r2SCAN+U run on Fe4CoMgO8 (F-43m) finished: net magnetic moment μ = 1.21 μ_B/atom
GGA-PBEsol run on Sc2BGe2 (I4/mmm) finished: lowest optical phonon frequency at Γ (imaginary shown as negative) = -108.5 1/cm
r2SCAN+rVV10 run on Mo3WNa4O14 (C2/c) finished: largest Brillouin scattering figure of merit n⁷p²/ρv = 270 10⁻⁹ m² s/kg, pressure dependence of the mean index of refraction d⟨n⟩/dP = 11.27 10⁻³ per GPa, maximum stress-optic constant C = 6.9 per TPa, highest AO figure of merit for longitudinal acoustic waves = 7.72 10⁻¹⁵ s³/kg
r²SCAN run on BaRa3As2 (P-3m1) finished: crystallographic density Dx = 4.63 g/cm3, crystal binding energy relative to isolated atoms = 3.02 eV atom⁻¹
r²SCAN run on CuK4O2Br2 (Ibam) finished: crystallographic density Dx = 2.83 g/cm3, decomposition energy (negative if stable) = 71 meV per atom, crystal binding energy relative to isolated atoms = 3.22 eV atom⁻¹
r2SCAN+rVV10 run on Zn3Li4Si (P-6m2) finished: formation energy from the elements = -0.17 eV atom⁻¹
r²SCAN run on ZnCu2O4 (I4_1/amd) finished: formation energy from the elements = -0.90 eV atom⁻¹
r2SCAN+rVV10 run on OsTe2 (Pnnm) finished: V/N = 23.0 Å³ per atom [lab value: OsTe2 (Pa-3): volume = 21.81 Å³/atom (diffraction)]
AM05 run on lead (Fm-3m) finished: V/N = 31.0 Å³ per atom [lab value: volume = 30.33 Å³/atom (diffraction)]
rev-vdW-DF2 run on HfSiO (P4/nmm), (100) surface, 6.5 Å slab (remark: doubtful: it includes the strain energy of another functional's geometry) finished: surface energy σ = 1.29 J m-2
r²SCAN run on Ca2BN2 (I4/mmm) finished: crystallographic density Dx = 2.87 g/cm3, crystal binding energy relative to isolated atoms = 5.12 eV atom⁻¹, DOS at EF = 0.214 per eV per atom
GGA-PBE run on InPtNd (Pnma) finished: formation energy from the elements = -0.93 eV atom⁻¹
PET-OMat-S (machine-learned potential) run on CuIrNb2 (Pmm2) (remark: without LO-TO splitting) finished: highest Γ-point phonon frequency = 220 1/cm
r²SCAN run on Ni6SiSe2 (I4mm) (remark: the magnetic order is undecided) finished: net magnetic moment μ = 0.02 μ_B/atom
r²SCAN run on Pb2Cd2Ba (I4/mmm) finished: crystallographic density Dx = 8.18 g/cm3, decomposition energy (negative if stable) = -11 meV per atom, crystal binding energy relative to isolated atoms = 2.39 eV atom⁻¹, DOS at EF = 0.42 per eV per atom
r²SCAN run on Al3Li3Te2O12 (R3) finished: net magnetic moment μ = 0.00 μ_B/atom